BiMg2O2(PO4) (Pnma), Cl on O's site, site 8d at 0.0 0.5 0.83
functional: r2SCAN with HSE06 band edges
zero-phonon line for hole capture in charge state 0: 4.10 eV
Franck–Condon relaxation energy on hole trapping by the 0 charge state: 1.16 eV
⟨ħω⟩ (h⁺ capture, initial q = 0): 42 meV
lower bound to the Huang-Rhys S factor for hole capture at a centre in charge state 0: 27.8
classical NMP hole-capture barrier (initial charge state 0): 1.87 eV
emission maximum assuming radiative hole capture by a center of charge 0: 2.95 eV

rhombohedral lanthanum(III) oxide (R-3c)
functional: DFT (r2SCAN)
occupation n_5d per La atom: 1.2
occupied La 5d band centre relative to the VBM: -1.75 eV
occupation n_4f per La atom: 0.2
occupied La 4f band centre relative to the VBM: -0.93 eV
occupation n_2p per O atom: 4.8
occupied O 2p band centre relative to the VBM: -1.23 eV

monoclinic NaVTeO5 (P2_1/c)
functional: DFT (r2SCAN)
enthalpy of formation: -2.0 eV per atom

(4 0 1) monoclinic CuMg4O5 surface (C2/m), outermost layer O, subsurface CuMg4O3, from the bulk band edges
functional: DFT (r2SCAN)
E_vac − E_CBM: 3.3 eV

tetragonal Cu2HgSnTe4 (I-42m), substitutional Sb impurity at the Sn site, defect formation energy minimized over growth conditions
functional: r2SCAN+rVV10 with HSE06 band edges
E_f(q = +1, EF = E_VBM): 0.45 eV
E_f(q = 0, EF = E_VBM): 0.75 eV
E_f(q = -1, EF = E_VBM): 1.38 eV

La2YCu3O6 (C2/m), +3% biaxial strain in the (001) plane
functional: hybrid DFT (HSE06)
calculated direct gap Eg,dir: 3.908 eV

cubic diamond (carbon), N at a substitutional site next to N at a substitutional site
functional: hybrid DFT (HSE06)
remark: shallow levels aren't counted
highest stable charge state: 1 e
most negative stable charge state: 0 e

orthorhombic SrCuVO4(OH) (P2_12_12_1)
functional: r2SCAN+U
net magnetization: 0.0 μB/atom

monoclinic Ba6GeO2 (C2/m)
functional: r2SCAN+rVV10
oxygen electric field gradient (Vzz): -1.24 ×10²¹ V/m²

monoclinic Pd5Se4 (P2_1/c)
functional: DFT (r2SCAN)
occupation n_4d per Pd atom: 9.1
occupied Pd 4d band centre relative to EF: -3.07 eV
occupation n_4p per Se atom: 4.3
occupied Se 4p band centre relative to EF: -3.89 eV

monoclinic Ca4FeO5 (C2/m)
functional: r2SCAN+U
per-axis rms displacement of Ca atoms from equilibrium at 0 K: 0.044 Å
per-axis rms displacement of Fe atoms from equilibrium at 0 K: 0.046 Å
per-axis rms displacement of O atoms from equilibrium at 0 K: 0.058 Å

PrCdTl (P63/mmc)
functional: DFT (r2SCAN)
modulus of rigidity: 34.6 GPa
Young's modulus E: 86.5 GPa
ν: 0.25
theoretical density: 9.27 g/cm3
K: 55.2 GPa
universal anisotropy index A^U: 0.59

orthorhombic In3Te (Imm2)
functional: r2SCAN+rVV10
occupation n_5s per In atom: 1.4
occupied In 5s band centre relative to EF: -4.67 eV
occupation n_5p per In atom: 1.6
occupation n_5s per Te atom: 1.7
occupied Te 5s band centre relative to EF: -11.30 eV
occupation n_5p per Te atom: 4.2

Sr11Cd6Sb12 (C2/m)
functional: r2SCAN+rVV10
electron effective mass along the a axis: 0.30 mₑ
electron effective mass along b: 0.40 mₑ
effective mass of electrons along the ab-plane normal: 5.2 mₑ

monoclinic BaUI6 (Cc)
functional: hybrid DFT (HSE06)
calculated direct band gap: 2.50 eV

As19Ge6Te68Se7 glass
functional: r2SCAN+rVV10
remark: a learned potential made the glass
density (d): 5.429 g/cm3
elastic modulus: 19.680 GPa
average CN: 2.420
average nearest-neighbor bond length: 2.692 Å
formation energy E_f: 0.088 eV per atom

hexagonal LiO (P63/mmc), -4.5% biaxial strain in the (10-10) plane
functional: hybrid DFT (HSE06)
calculated direct gap Eg,dir: 4.944 eV
E_strained − E_unstrained: 21.87 meV atom⁻¹
average in-plane stress (tensile positive): -10.12 GPa
observed: unstrained LiO (P63/mmc): optical gap = 3.0 eV (powder, 295 K, UV/Vis diffuse reflectance)

tetragonal Sc2NiTl (P4/mmm)
functional: DFT (r2SCAN)
softest optical mode frequency at q = 0 (negative if unstable): 79.44 cm^-1

post-aragonite barium carbonate, conduction-band electrons
functional: HSE06 + spin-orbit coupling
peak thermoelectric power factor per relaxation time at 300 K: 44 ×10¹⁰ W/(m K² s)
peak thermoelectric power factor per relaxation time at 600 K: 71 ×10¹⁰ W/(m K² s)
peak thermoelectric power factor per relaxation time at 900 K: 83 ×10¹⁰ W/(m K² s)

Ag2CdGeS4 (Pc)
functional: r2SCAN+rVV10
volume: 23 Å³/atom

h-holmium manganite
functional: HSEsol
lattice parameter along the a axis: 6.037 Å
length of lattice vector c: 11.291 Å
observed: a = 6.134, c = 11.406 Å (hexagonal, polycrystal, 298 K, X-ray diffraction)

cubic caesium tantalate (Fd-3m)
functional: r2SCAN+rVV10
modulus of rigidity: 98 GPa
Young's modulus E: 243 GPa

Ag3SeF8 (C222)
functional: hybrid DFT (HSE06)
calculated VBM–CBM gap: 0.0 eV

orthorhombic BaCaZnTe3 (Cmcm), [001]–[100] shear strain: +2.25%
functional: DFT-PBEsol
softest optical mode frequency at q = 0 (negative if unstable): 25.57 cm^-1
direction-averaged optical dielectric constant: 7.662
isotropically averaged refractive index n(λ → ∞): 2.768